DFT results

compound	space group	case	functional	remark	result	measured
CsRbBa2P2	P-4m2	-	AM05	-	V/N 39.4 A^3/atom	-
Ba3Si2P4	C2/c	-	r2SCAN+SOC	The undoped crystal's own electrons and holes change the coefficient by 10 μV/K or more up to 10¹⁹ per cm³ at 900 K, and the second set's often at heavier doping and lower temperature too. Those values, of which some even have their sign reversed, hang on the gap, and on giving electrons and holes the same relaxation time. r2SCAN usually makes a gap too narrow. HSE06 gives these bands a gap of 1.24 eV	carrier concentration n = p in the undoped material at 600 K 2e+16 per cm³; carrier concentration n = p in the undoped material at 900 K 7e+17 per cm³	-
LaCuSb2	P4/nmm	-	DFT (r2SCAN)	-	temperature coefficient of resistivity at 300 K 0.34 % per K; specific electrical resistance at 77 K 6.7 μΩ-cm; ρ_wire (8 nm, 300 K, best of three axes) 43 μΩ-cm; current-weighted MFP at 300 K 6.4 nm; Drude relaxation time at 300 K 6.7 fs; κe (Wiedemann–Franz, 300 K) 23 W/(m K)	-
Sr2Ni3CuGe4	P-4m2	-	DFT (r2SCAN)	-	V/N 17.5 A^3/atom	-
YNi2	Fd-3m	on the lattice of CmNi2	DFT-PBEsol	-	lowest zone-center optical phonon frequency (negative if imaginary) 134.7 cm^-1	-
Zn3MoO4	P-4m2	temperature: 300	r2SCAN+U	-	r2SCAN+U BTE 4ph share of heat-carrying phonon scattering at T = 300 K 18.3 %; phonon mean free path at 50% cumulative lattice thermal conductivity at 300 K (BTE, r2SCAN+U) 44.5 nm; r2SCAN+U isotope effect P = κ_pure/κ_nat − 1 on the lattice thermal conductivity at 300 K 8.0 %	-
Ba2MgB2O6	C2/m	-	TASK	-	theoretical Eg 6.70 eV	-
BaRhIn4	Pmma	-	DFT (r2SCAN)	-	elastic shear modulus 29 GPa; E 74 GPa	-
NaCmBr4	P-1	-	r2SCAN+rVV10	-	Cm-site μ_spin magnitude (incl. SO coupling) 6.56 μB	-
EuCdP2O7	P-1	-	DFT (r2SCAN)	-	ΔEf -2.56 eV/atom	-
boralsilite (Al16Si2B6O37)	-	-	DFT (r2SCAN)	-	C11 238 GPa; C12 91.7 GPa; C13 111 GPa; C22 392 GPa; C23 127 GPa; C33 265 GPa	-
NaPoSe2 (101)	I4_1/amd	5.3 Å film	hybrid DFT (HSE06)	-	N(E) within ~0.2 eV of EF 0.328 states/eV per atom	-
KMo2O2Cl7 (001)	C2/c	outermost layer Cl, subsurface Cl	r2SCAN+U+rVV10	-	outward shift δz of outer Cl atoms with respect to mid-slab -0.02 Å	-
LaCrFeC2	I-4m2	-	DFT (r2SCAN)	-	Im ε_inter at ħω = 0.5 eV 37; Im ε_inter at ħω = 0.75 eV 36; Im ε_inter at ħω = 1 eV 32; Im ε_inter at ħω = 1.25 eV 25; Im ε_inter at ħω = 1.5 eV 22; Im ε_inter at ħω = 2 eV 16	-
Sr2PdSn3	Cm	-	DFT (r2SCAN)	-	Im ε_inter at ħω = 0.5 eV 35; Im ε_inter at ħω = 0.75 eV 29; Im ε_inter at ħω = 1 eV 34; Im ε_inter at ħω = 1.25 eV 26; Im ε_inter at ħω = 1.5 eV 21; Im ε_inter at ħω = 2 eV 22	-
MgCdO2	R3m	-	DFT-PBEsol	doubtful	static k value 8.7	-
Mo0.744Sn0.256S2	R3m	random mixed crystal	r2SCAN+rVV10	The semilocal gap was 0.12 eV narrower at other k-points than at the end members' valleys, so the gap is too wide by about that	mean Mo–S NN distance 2.42 Å; mean Sn–S NN distance 2.58 Å	-
NbFeSb	F-43m	-	DFT (r2SCAN)	-	theoretical Eg 0.74 eV	band gap = 0.41 eV (room-temperature FTIR reflectance)
FeCo2In3Ga	C2/m	-	DFT-PBEsol	doubtful	ΔEf 0.06 eV/atom	-
AuTe2S	Cm	-	PET-MAD-S 1.6 (machine-learned potential)	-	ΔEf 0.01 eV/atom	-
Na2MgPt2O6	C2/m	-	DFT (r2SCAN)	-	E above hull 0.0 meV/atom; E_coh per atom 4.42 eV/atom; mass density 7.05 g/cm^3; formation enthalpy with spin-orbit coupling -1.506 eV/atom	-
Sc2RuZn2	I4/mmm	-	DFT (r2SCAN)	-	volume-normalised absorption cross-section of a small spherical particle in water over 400–700 nm 14 μm²/μm³; volume-normalised absorption cross-section of a small spherical particle in water over 700–1350 nm 3.6 μm²/μm³	-
Zr5Ti	P-62m	-	DFT (r2SCAN)	-	V/N 22.4 A^3/atom	-
YAu4Zn2	I4/mmm	-	DFT (r2SCAN)	-	average interband dielectric loss factor ε″ over the 800–2500 nm band 33	-
CoCu3Be8	R3m	(11-20) surface	DFT (r2SCAN)	-	surface formation energy 2.44 J/m²	-
Ba3F8 (010)	Cm	outermost layer half a plane of BaF2, subsurface F	DFT (r2SCAN)	-	surface formation energy 0.40 J/m²	-
CrNb4V2SiO20	Pm	-	r2SCAN+rVV10	-	mass density 3.25 g/cm^3; energy relative to competing phases 22 meV/atom; E_coh per atom 6.31 eV/atom	-
Y2Ni6AlTl3	C2/m	+3% biaxial strain in the (100) plane	DFT (r2SCAN)	-	V/N 17.4 A^3/atom	-
AgScS2 (01-11)	P3m1	-	DFT (r2SCAN)	-	surface formation energy 0.41 J/m²	-
Au2NbVS4	P-6m2	-	hybrid DFT (HSE06)	-	theoretical Eg 0.37 eV	-
Mg2PtGaO6	R3	-	DFT (r2SCAN)	-	volume dependence of the magnetic moment, ∂ln m/∂ln V 1.71; bulk modulus (K) 191 GPa	-
HfZrO4	Pc	zirconium-site yttrium paired with hafnium-site tantalum (Y_Zr–Ta_Hf), an ordered alloy	hybrid DFT (HSE06)	some electrons of Ta_Hf–Y_Zr(-3) may be the host's own	Eb (positive means attraction) for Ta_Hf′′ + Y_Zr′ ⇌ (Ta_Hf–Y_Zr)′′′ -0.04 eV	-